Calculated properties

When Tc (P63/mmc) is measured, the linear thermal expansion coefficient is 8.175 10⁻⁶/K (293 K, selected value quoted from Arblaster), the linear thermal expansion coefficient is 8.06 10⁻⁶/K (hcp), the linear thermal expansion coefficient is 7.06 10⁻⁶/K (hcp, along c) and the heat capacity is 24.27 J/(mol K) (hexagonal). At the PET-OMAD-S (machine-learned potential) level, hcp technetium (Tc) shows a min. optical phonon freq. at Γ (imag. as negative) of 129.4 1/cm, a direction-averaged CLTE at 300 K of 8.313 ppm/K, a basal-plane linear expansion coefficient α⊥ at 300 K of 8.948 ppm/K, an αc at 300 K of 7.042 ppm/K, an overall Grueneisen parameter (T = 300 K) of 2.453 and a CP(T = 300 K) of 24.07 J/(mol K).
According to r2SCAN, harmonic, at constant volume, Sc₃IF₈ in P4/mmm, No. 123 has a Cv (r2SCAN, harmonic, T = 298 K) of 256 J/(mol K).
According to PET-MAD, harmonic, at constant volume, on a structure that the potential relaxed and DFT didn't, ScZnAl in Imma has a harmonic phonon heat capacity at 298 K calculated with a machine-learned potential of 69.0 J/(mol K).
Measurements on Nb (Im-3m) find a linear thermal expansion coefficient of 7.2 10⁻⁶/K (bcc, 273 to 373 K), a Grüneisen parameter of 1.6 (bcc, 293 K), a heat capacity of 24.8 J/(mol K) (293 K) and a standard entropy of 36.4 J/(mol K) (bcc, 298.15 K). At the GGA-PBEsol level, Nb (niobium) in Im-3m, No. 229 shows a direction-averaged CLTE at 300 K of 6.968 ppm/K, an overall Grueneisen parameter (T = 300 K) of 1.639, a CP(T = 300 K) of 25.05 J/(mol K) and a 298.15 K entropy of 35.43 J/(mol K).
According to PBEsol, harmonic, at constant volume, MoGeSi in P4/nmm, No. 129 has a constant-volume heat capacity at 298 K (PBEsol, harmonic approximation) of 65.1 J/(mol K).
At the PBEsol, harmonic level, MgNiTi₂O₆ in R3, No. 146 shows a vibrational contribution to the entropy at T = 298 K from DFT-PBEsol of 162 J/(mol K), a lowest cell-doubling zone-boundary phonon frequency from PBEsol (imaginary frequencies given as negative) of 125 1/cm, an ω_max(Γ) (PBEsol, no NAC) of 680 1/cm, an average phonon frequency (PBEsol) of 379 1/cm, a PBEsol zero-point energy of 70.5 meV atom⁻¹ and an edge ratio ν_high/ν_low of the lowest-frequency vibrational band gap calculated with PBEsol (1 if no gap opens) of 1.
As measured, MgS (Fm-3m) has an electronic permittivity of 5.11 (rock-salt), a linear thermal expansion coefficient of 14.6 10⁻⁶/K (cubic), a heat capacity of 45.6 J/(mol K) (298.15 K, evaluated compilation), a standard entropy of 50 J/(mol K) (298 K) and a refractive index of 2.271 (at 589 nm, 298 K). According to GGA-PBEsol, rock-salt magnesium sulfide (MgS) in Fm-3m, No. 225 has an average ε∞ of 5.479, a direction-averaged CLTE at 300 K of 14.89 ppm/K, an overall Grueneisen parameter (T = 300 K) of 1.643, a CP(T = 300 K) of 45.98 J/(mol K), a 298.15 K entropy of 50.50 J/(mol K) and a zero-frequency electronic refractive index (directional average) of 2.341.
According to a learned potential, harmonic, at constant volume, on a structure that the potential relaxed and DFT didn't, NaCo₂P₂ in I4/mmm, No. 139 has a harmonic phonon heat capacity at 298 K calculated with a machine-learned potential of 109.5 J/(mol K).
According to PET-OMAD-S (machine-learned potential), NbAsP in Cm has a direction-averaged CLTE at 300 K of 6.630 ppm/K, an overall Grueneisen parameter (T = 300 K) of 1.181, a CP(T = 300 K) of 68.04 J/(mol K) and a 298.15 K entropy of 78.30 J/(mol K).
At the PBEsol+DMFT at 600 K level, CaYRh2O6 in Amm2 (double counting: following, kelvin: 600) shows a magnetic-ion share of the DMFT DOS at the gap edge where that share is smaller (0 if gapless or if a wide band sets the gap) of 0.0 % and an electronic heat capacity coefficient by DMFT of 17 mJ/(mol K²).
At the GGA-PBEsol level, TiAlN₂ in I-42d, No. 122 shows a min. optical phonon freq. at Γ (imag. as negative) of 126.2 1/cm, a direction-averaged CLTE at 300 K of 3.667 ppm/K, an overall Grueneisen parameter (T = 300 K) of 0.829, a CP(T = 300 K) of 72.44 J/(mol K) and a 298.15 K entropy of 59.92 J/(mol K).
In experiments on PbSe (Fm-3m), the linear thermal expansion coefficient is 19.4 10⁻⁶/K (298 K), the Grüneisen parameter is 1.65 (NaCl type), the heat capacity is 50.2 J/(mol K) (cubic, 298 K) and the standard entropy is 102.5 J/(mol K) (298.15 K, evaluated compilation). At the PET-OMAD-S (machine-learned potential) level, clausthalite (lead selenide) (PbSe) shows a direction-averaged CLTE at 300 K of 22.04 ppm/K, an overall Grueneisen parameter (T = 300 K) of 2.196, a CP(T = 300 K) of 51.36 J/(mol K) and a 298.15 K entropy of 105.38 J/(mol K).
According to PBEsol, quasi-harmonic to first order, at constant pressure, with the electrons' part, if any, Mo₅GaGe₂ in I4/mcm, No. 140 has a constant-pressure heat capacity at 300 K calculated with PBEsol of 192.0 J/(mol K).
At the PBEsol, quasi-harmonic to first order, at constant pressure level, Hf₄In₃ in P6/mmm, No. 191 shows a constant-pressure heat capacity at 300 K calculated with PBEsol of 173.6 J/(mol K).
At the PET-OMAD-S (machine-learned potential) level, CaGaGeH in P3m1 shows a direction-averaged CLTE at 300 K of 23.20 ppm/K, an overall Grueneisen parameter (T = 300 K) of 1.807, a CP(T = 300 K) of 81.08 J/(mol K) and a 298.15 K entropy of 110.84 J/(mol K).
At the GGA-PBEsol level, NbMo₂ in I4/mmm, No. 139 shows a min. optical phonon freq. at Γ (imag. as negative) of 194.9 1/cm, a direction-averaged CLTE at 300 K of 4.971 ppm/K, a basal-plane linear expansion coefficient α⊥ at 300 K of 4.837 ppm/K, an αc at 300 K of 5.240 ppm/K, an overall Grueneisen parameter (T = 300 K) of 1.525 and a CP(T = 300 K) of 70.71 J/(mol K).
According to PBEsol, harmonic, at constant volume, Pt₃Au₂Ga₆Al₄ in R-3m, No. 166 has a constant-volume heat capacity at 298 K (PBEsol, harmonic approximation) of 352 J/(mol K).
At the r2SCAN, harmonic, at constant volume level, Cs₂ZrSeCl₄ in P4mm, No. 99 shows a Cv (r2SCAN, harmonic, T = 298 K) of 191.2 J/(mol K).
According to PET-OMAD-S (machine-learned potential), ScAu2Mg in Fm-3m has a min. optical phonon freq. at Γ (imag. as negative) of 63.82 1/cm, a direction-averaged CLTE at 300 K of 15.63 ppm/K, an overall Grueneisen parameter (T = 300 K) of 2.158, a CP(T = 300 K) of 97.84 J/(mol K) and a 298.15 K entropy of 163.52 J/(mol K).
At the r2SCAN, quasi-harmonic to first order, at constant pressure, with the electrons' part, if any level, Ru4Pt4Sb in Cmmm shows a Cp(300 K) from r2SCAN of 222.3 J/(mol K).
At the PET-OMAD-S (machine-learned potential) level, WVSi₄ in P4/mmm, No. 123 shows a min. optical phonon freq. at Γ (imag. as negative) of 172.7 1/cm, a direction-averaged CLTE at 300 K of 7.695 ppm/K, a basal-plane linear expansion coefficient α⊥ at 300 K of 7.883 ppm/K, an αc at 300 K of 7.319 ppm/K, an overall Grueneisen parameter (T = 300 K) of 1.635 and a CP(T = 300 K) of 129.30 J/(mol K).
In the lab, Sr (Fm-3m) shows a linear thermal expansion coefficient of 22.5 10⁻⁶/K (298 K, CRC Handbook value), a linear thermal expansion coefficient of 22.5 10⁻⁶/K (298 K), a Grüneisen parameter of 0.93 and a heat capacity of 26.79 J/(mol K) (298 K). In the lab, Sr (fcc, Fm-3m) shows a linear thermal expansion coefficient of 22.6 10⁻⁶/K (293 K). According to GGA-PBEsol, hcp strontium (Sr) in P6₃/mmc, No. 194 has a min. optical phonon freq. at Γ (imag. as negative) of 40.68 1/cm, a direction-averaged CLTE at 300 K of 22.04 ppm/K, a basal-plane linear expansion coefficient α⊥ at 300 K of 21.05 ppm/K, an αc at 300 K of 24.01 ppm/K, an overall Grueneisen parameter (T = 300 K) of 0.976 and a CP(T = 300 K) of 26.15 J/(mol K).
In the lab, RbCl (Fm-3m) shows a linear thermal expansion coefficient of 36.1 10⁻⁶/K (300 K), a Grüneisen parameter of 1.44, a heat capacity of 52.38 J/(mol K) (298 K) and a standard entropy of 95.9 J/(mol K) (298 K). According to GGA-PBEsol, rock-salt rubidium chloride (RbCl) has a direction-averaged CLTE at 300 K of 37.63 ppm/K, an overall Grueneisen parameter (T = 300 K) of 1.623, a CP(T = 300 K) of 51.68 J/(mol K) and a 298.15 K entropy of 95.18 J/(mol K).
At the a learned potential, harmonic, on a structure that the potential relaxed and DFT didn't level, GdCrH₉ in P-6m2, No. 187 (element: H) shows a MLIP ratio of the top to the bottom of the first phonon gap (1 if gapless) of 1.2, a zero-point energy from a machine-learned potential of 178.3 meV atom⁻¹, a MLIP vibrational entropy S_vib at 298 K of 103 J/(mol K) and a H phonon band center (MLIP) of 1125 1/cm.
According to r2SCAN, harmonic, at constant volume, HgSn₇ in P6/mmm, No. 191 has a Cv (r2SCAN, harmonic, T = 298 K) of 196.8 J/(mol K).
At the GGA-PBEsol level, stannite Cu2CdSiTe4 in I-42m shows a min. optical phonon freq. at Γ (imag. as negative) of 39.93 1/cm, a direction-averaged CLTE at 300 K of 7.368 ppm/K, an overall Grueneisen parameter (T = 300 K) of 0.856, a CP(T = 300 K) of 190.88 J/(mol K) and a 298.15 K entropy of 324.40 J/(mol K).
At the a learned potential, harmonic, on a structure that the potential relaxed and DFT didn't level, Ti₂O (dititanium oxide) in Pnnm, No. 58 shows a MLIP ratio of the top to the bottom of the first phonon gap (1 if gapless) of 1.17, a zero-point energy from a machine-learned potential of 61.7 meV atom⁻¹ and a MLIP vibrational entropy S_vib at 298 K of 53.7 J/(mol K).
When Na3VO4 (phase not stated) is measured, the heat capacity is 165 J/(mol K). At the a learned potential, harmonic, at constant volume, on a structure that the potential relaxed and DFT didn't level, Na₃VO₄ (sodium orthovanadate) in Pnma, No. 62 shows a harmonic phonon heat capacity at 298 K calculated with a machine-learned potential of 158.4 J/(mol K).
According to a learned potential, harmonic, on a structure that the potential relaxed and DFT didn't, LiBF₄ (lithium tetrafluoroborate) in P2₁, No. 4 has a MLIP ratio of the top to the bottom of the first phonon gap (1 if gapless) of 1.11, a zero-point energy from a machine-learned potential of 84.8 meV atom⁻¹ and a MLIP vibrational entropy S_vib at 298 K of 115.2 J/(mol K).
According to GGA-PBEsol, CaAl2Si2-type BaMg₂As₂ in P-3m1, No. 164 has a min. optical phonon freq. at Γ (imag. as negative) of 92.04 1/cm, a direction-averaged CLTE at 300 K of 12.78 ppm/K, a basal-plane linear expansion coefficient α⊥ at 300 K of 11.62 ppm/K, an αc at 300 K of 15.08 ppm/K, an overall Grueneisen parameter (T = 300 K) of 1.271 and a CP(T = 300 K) of 119.30 J/(mol K).
According to PBEsol, harmonic, NaAgBi₂S₄ in C2/m, No. 12 (element: Ag) has an edge ratio ν_high/ν_low of the lowest-frequency vibrational band gap calculated with PBEsol (1 if no gap opens) of 1, a PBEsol zero-point energy of 25.4 meV atom⁻¹, a vibrational contribution to the entropy at T = 298 K from DFT-PBEsol of 318.4 J/(mol K), a PBEsol silver phonon band center of 60 1/cm, a PBEsol ⟨F⟩ of Ag of 26 N/m and a PBEsol rms displacement of Ag along one axis at 0 K of 0.054 Å.
According to PET-OMAD-S (machine-learned potential), YMg₂B₆ in R-3m, No. 166 has a direction-averaged CLTE at 300 K of 7.265 ppm/K, an overall Grueneisen parameter (T = 300 K) of 1.244, a CP(T = 300 K) of 153.00 J/(mol K) and a 298.15 K entropy of 117.45 J/(mol K).